DFT results

Within DFT-r2SCAN, TaRh3Ge (space group Pnma) is found to have a density ρ of 12.90 g/cc, an energy of cohesion of 6.24 eV/atom and an electronic DOS g(EF) of 0.323 per eV per atom.

SnWMoS6 (space group #8) was studied in rVV10, where its Voigt–Reuss–Hill shear modulus equals 22.37 GPa, its Young's modulus (Voigt–Reuss–Hill average) equals 56.78 GPa and its ν_VRH equals 0.269.

Within r2SCAN+U, ZnMo2O4 (space group #227) is found to have a magnetic moment of 0.00 μB per atom.

SrAgBi (space group Pnma) was studied in r2SCAN+rVV10, where its zz component of the Sr electric-field-gradient tensor in its principal axis system equals -0.84 ×10²¹ V/m², its asymmetry parameter of the electric field gradient at Sr equals 0.72, its magnitude of e²qQ/h at the Sr site equals 6.22 MHz, its maximum strontium nuclear quadrupole resonance (NQR) frequency equals 0.992 MHz, its zz component of the Ag electric-field-gradient tensor in its principal axis system equals 6.68 ×10²¹ V/m² and its asymmetry parameter of the electric field gradient at Ag equals 0.06.

silicon phosphide (space group #164) was studied in r2SCANh, where its calculated band gap equals 1.16 eV. Experiment gives SiP (Cmc21) a band gap of 1.71 eV.

V5Te8 (space group #12) was studied in r2SCAN+rVV10, where its logarithmic volume derivative of the magnetic moment equals 0.51 and its bulk modulus B equals 53.4 GPa.

Within r2SCAN shifted to the HSE06 gap, LuCuW2O8 (space group #13) is found to have a n∞ of 2.44, a clamped-ion dielectric permittivity ε(∞) of 5.96, a n at 589 nm of 2.80, a long-wavelength birefringence of 0.330, a Δn at 589 nm of 0.553 and a direct absorption edge (α = 1 μm⁻¹) of 2.30 eV.

Within DFT-PBEsol, Ga2Al2BP5 (space group #160) (constrained to the Ga2Al2BAs5 lattice) is found to have a softest optical mode frequency at q = 0 (negative if unstable) of 60.33 cm-1.

Pd2IrSe6 (space group #12) was studied in r2SCAN+rVV10, where its worst-axis ρ0λ equals 41.2 ×10⁻¹⁶ Ω m².

Within DFT-r2SCAN, Mg3Ag5In (space group #193) is found to have a distance between the nearest magnesium and silver atoms of 2.65 angstrom, a nearest-neighbour Ag–Ag distance of 2.88 angstrom and a nearest-neighbour In–In distance of 2.88 angstrom.

Ni4ZnGa3 (space group P4/mmm) was studied in DFT-r2SCAN, where its 400–700 nm absorption cross section per volume of a sphere in water in the small-particle limit equals 25 μm²/μm³ and its 700–1350 nm absorption cross section per volume of a sphere in water in the small-particle limit equals 8.2 μm²/μm³.

Sc4RhPt2Ag (space group #166) was studied in DFT-r2SCAN, where its Sc 3d PDOS at EF (states/eV/Sc atom) equals 0.45, its Rh 4d PDOS at EF (states/eV/Rh atom) equals 0.33, its Pt 5d PDOS at EF (states/eV/Pt atom) equals 0.23 and its Ag 4d PDOS at EF (states/eV/Ag atom) equals 0.046.

Within DFT-r2SCAN, cubic ruthenium ditelluride (at 600 kelvin) is found to have a frequency at 50% cumulative lattice thermal conductivity for 100 nm grains of 91 cm-1 and a frequency at 90% cumulative lattice thermal conductivity for 100 nm grains of 167 cm-1.

A La antisite on the In site (LaIn) in Ruddlesden–Popper BaLa2In2O7 was studied in r2SCAN with HSE06 band edges, where its zero-phonon line for electron capture in charge state +1 equals 3.59 eV, its lattice reorganization energy λ (e⁻ capture, initial q = +1) equals 1.07 eV, its average phonon energy for electron capture in charge state +1 equals 50 meV, its HR factor S, lower limit (e⁻ capture, charge state +1) equals 21.2, its classical barrier for nonradiative electron capture in the +1 charge state equals 1.49 eV and its emission peak energy for radiative electron capture in charge state +1 equals 2.52 eV.

Ba2PbB6O12 (space group #167) was studied in DFT-r2SCAN, where its average second-order on-site IFC of Ba atoms equals 89 N/m, its average second-order on-site IFC of Pb atoms equals 105 N/m, its average second-order on-site IFC of B atoms equals 649 N/m and its average second-order on-site IFC of O atoms equals 382 N/m.

Within DFT-r2SCAN, CsGaS2 (space group #166) is found to have a density ρ of 4.621 g/cc, a ⟨dNN⟩ of 2.748 angstrom, a cell length a of 3.741 angstrom, a c of 23.73 angstrom and a mean Ga-site bond distance (CN = 6) of 2.524 angstrom.

LiCu2VSe4 (space group #111) was studied in DFT-r2SCAN, where its me* (∥ ab) equals 4.9 mₑ and its c-axis electron effective mass equals 1.8 mₑ.

YP5 (space group P21/m) was studied in DFT-HSE06, where its K_HSE06 equals 71 GPa, its G_HSE06 equals 47 GPa and its HSE06 Young's modulus equals 116 GPa.

Within DFT-r2SCAN, ZrTa3Ru4 (space group #47) is found to have a distance between the nearest tantalum and ruthenium atoms of 2.65 angstrom and a distance between the nearest zirconium and ruthenium atoms of 2.75 angstrom.

YAm4N5 (space group #87) was studied in DFT-r2SCAN, where its n(N 2p) per atom summed over filled states equals 3.9 and its nitrogen 2p band centre (filled states only, Fermi level at zero) equals -2.74 eV.

Within DFT-r2SCAN, Rh2SnSb (space group #26) is found to have a zz component of the Sn electric-field-gradient tensor in its principal axis system of 9.97 ×10²¹ V/m², an asymmetry parameter of the electric field gradient at Sn of 0.76, a zz component of the Sb electric-field-gradient tensor in its principal axis system of -9.75 ×10²¹ V/m², an asymmetry parameter of the electric field gradient at Sb of 0.90, a magnitude of e²qQ/h at the Sb site of 128 MHz and a maximum antimony nuclear quadrupole resonance (NQR) frequency of 34.4 MHz.

Within r2SCAN+SOC, Mn2NbGa (space group #225) is found to have a Mn orbital moment for magnetization along the a axis of 0.002 Bohr magnetons and a Nb orbital moment for magnetization along the a axis of -0.021 Bohr magnetons.

TiAuGa (space group F-43m) was studied in DFT-r2SCAN (remark: signs depend on the cell's orientation), where its r41^el equals 0.09 pm/V.

Within r2SCAN with HSE06 band edges, S on F's site in LaSeF (space group P63/mmc) (in the growth that favours it most) is found to have an E_form (EF at midgap) of 1.91 eV.